DFT results

We ran r2SCAN on Ca5Mg3 in I4/mcm and found that its Bader volume averaged over Ca sites is 21.0 Å3 and its Bader volume averaged over Mg sites is 59.5 Å3. When La10Sb3Se7 in C2/m is calculated with r2SCAN+rVV10, the lanthanum 5d occupation number per atom is 2.1, the lanthanum 4f occupation number per atom is 0.2, the DOS-weighted average of E − EF over occupied La 4f states is -2.19 eV, the antimony 5s occupation number per atom is 1.4, the DOS-weighted average of E − EF over occupied Sb 5s states is -9.41 eV and the antimony 5p occupation number per atom is 3.6. We ran r2SCAN on SnMnTeO6 in P321 (remark: the magnetic order is undecided) and found that its largest atom-resolved magnetic moment is 4.18 μ_B, its saturation magnetization is 0.00 T and its energy by which FM order is favored over the best competing order is -8 meV per magnetic atom. When it is measured, the ordered moment is 5.1 μB (chiral trigonal, MnSb2O6 type, for Mn, 3 K, neutron powder diffraction) and the saturation moment per atom is 0.5444 μB (chiral trigonal, MnSb2O6 type, powder, 2.5 K, pulsed-field magnetisation). We ran r2SCAN on SrSi2O2 in P-3m1 and found that its formation energy per atom is -2.11 eV/atom. We ran HSE06 on a nitrogen–nitrogen defect pair (N(O)–N(O)) in alpha-quartz germania (remark: the host may rearrange around N_O–N_O(+2)) and found that its total magnetization for charge state q = +2 is 0 μ_B. When YMgZn3 in Cmcm is calculated with r2SCAN, the yttrium 4d occupation number per atom is 2.8, the DOS-weighted average of E − EF over occupied Y 4d states is -1.99 eV, the zinc 3d occupation number per atom is 10 and the DOS-weighted average of E − EF over occupied Zn 3d states is -7.39 eV. When Sc2TaPt9 in P4/mmm is calculated with r2SCAN (remark: metallic, and in good metals electrons carry most of the heat), the B/G is 2.19, the compressional wave velocity is 4.62 km/s, the transverse sound velocity is 2.46 km/s, the mean sound velocity vm is 2.75 km/s, the θD is 327 K and the κL,min is 0.85 W m-1 K-1. We ran r2SCAN with HSE06 band edges on Ho on Ca's site in Ca3Al2O6 in I4/mmm (site 2a at 0 0 0, in the growth that favours it most) and found that its E_form (EF at midgap) is -0.99 eV. When PbHgCu2S4 in I-42m is calculated with HSEsol, the lowest zone-centre optic mode frequency (negative when imaginary) is 47.56 cm-1. We ran r2SCAN+rVV10 on Li3InSe2Cl2 in P-4m2 and found that its bulk elastic modulus is 31 GPa. When AlNiLiF6 in P4_2nm is calculated with r2SCAN+U, the E_above_hull is 0.0 meV/atom and the ρ is 3.78 g/cm³. When Ta7Sb2O in I4/mmm is calculated with r2SCAN, the cell volume per atom is 18.8 Å³ per atom.